With r2SCAN, we obtain for Zn2Ag2Y (I4/mmm) a cell volume per atom of 19 Å^3/atom. With r2SCAN, we obtain for AuPt2Ba5 (Cmcm) a cell volume per atom of 45 Å^3/atom. Calculations on NiMg3O4 (I4/mmm) with r²SCAN+U yield a cell volume per atom of 9 Å^3/atom. With r2SCAN, we obtain for Pd2Y2Ge3 (Cmcm) a cell volume per atom of 19 Å^3/atom. Calculations on PdRb2FrF5 (P4/mbm) with r2SCAN yield a cell volume per atom of 21 Å^3/atom. Calculations on InPtTh (P-62m) with r2SCAN yield a cell volume per atom of 23 Å^3/atom. With HSE06, we obtain for Ti4Ta3 (I4/mmm) (remark: doubtful: it relaxed to a cell whose proportions differ from the given one's by over 8%) a cell volume per atom of 18 Å^3/atom. As measured, Sc2O3 (Ia-3) at ambient pressure has a volume of 11.96 Å³/atom (diffraction). With HSE12s, we obtain for monoclinic Sc2O3 (pressure: 6 GPa) a cell volume per atom of 11 Å^3/atom. With r2SCAN, we obtain for Cr5Te6 (P-31c) a cell volume per atom of 25 Å^3/atom. Calculations on AlBiO3 (Pcca) with SevenNet-l3i5 (machine-learned potential) yield a cell volume per atom of 14 Å^3/atom. Experimentally, C10H8BiCl3N2 (P-1) has a volume of 13.24 Å³/atom (100 K, diffraction). With r²SCAN+rVV10, we obtain for C10H8BiCl3N2 (P-1) a cell volume per atom of 13 Å^3/atom. Calculations on Am2NpO6 (P-3m1) with r²SCAN+U yield a cell volume per atom of 13 Å^3/atom. With PBEsol, we obtain for Ta2VTiHfC5 (Pm) a cell volume per atom of 11 Å^3/atom. Calculations on PtP4F12 (I-43m) with r²SCAN+rVV10 yield a cell volume per atom of 15 Å^3/atom. With r2SCAN, we obtain for a configurationally random alloy of Ti0.5Sc0.5N (Fm-3m) a cell volume per atom of 10 Å^3/atom. With r²SCAN+SOC, we obtain for Zn2Au4YLa5 (I4mm) a cell volume per atom of 26 Å^3/atom. With r²SCAN+U, we obtain for bixbyite Ni2O3 a cell volume per atom of 9 Å^3/atom. Calculations on NaPtPS4 (I4/mcm) (at 1 GPa) with r2SCAN yield a cell volume per atom of 23 Å^3/atom. Calculations on SrCaAgZn (Amm2) with r2SCAN yield a cell volume per atom of 29 Å^3/atom. Calculations on HgZnCl2 (I4/mcm) with r²SCAN+rVV10 yield a cell volume per atom of 31 Å^3/atom. With mBEEF, we obtain for LiNaRbP (R3m) a cell volume per atom of 28 Å^3/atom. Calculations on WIrO4 (I41md) (+1.6% uniaxial strain parallel to [100]) with PBEsol yield a cell volume per atom of 11 Å^3/atom. With LDA, we obtain for Cd2NH (R-3m) a cell volume per atom of 13 Å^3/atom. With r2SCAN, we obtain for CrNiRuGa (F-43m) a cell volume per atom of 13 Å^3/atom. Calculations on Ga16Cu3Sc4 (P4/mmm) with r2SCAN yield a cell volume per atom of 17 Å^3/atom. With HSE06, we obtain for GeSi6C (P3m1) a cell volume per atom of 18 Å^3/atom. With r²SCAN+rVV10, we obtain for Rb2Sc2TiS6 (C2/m) a cell volume per atom of 25 Å^3/atom. Experimentally, Ag2Li3Ge3 (P42/nnm) has a volume of 14.78 Å³/atom (diffraction). With r2SCAN, we obtain for Ag2Li3Ge3 (Pn-3m) a cell volume per atom of 16 Å^3/atom. With r2SCAN, we obtain for Zr3Y (Cmcm) a cell volume per atom of 25 Å^3/atom. With r2SCAN, we obtain for Sn9Ge3Si8 (C2) (-1% uniaxial strain parallel to [001]) a cell volume per atom of 27 Å^3/atom. Calculations on Ni3Pd3Sn2 (P21/m) (2 + 2 superlattice) with r2SCAN yield a cell volume per atom of 14 Å^3/atom. Calculations on Zn4MgSe5 (P3m1) with r2SCAN yield a cell volume per atom of 23 Å^3/atom.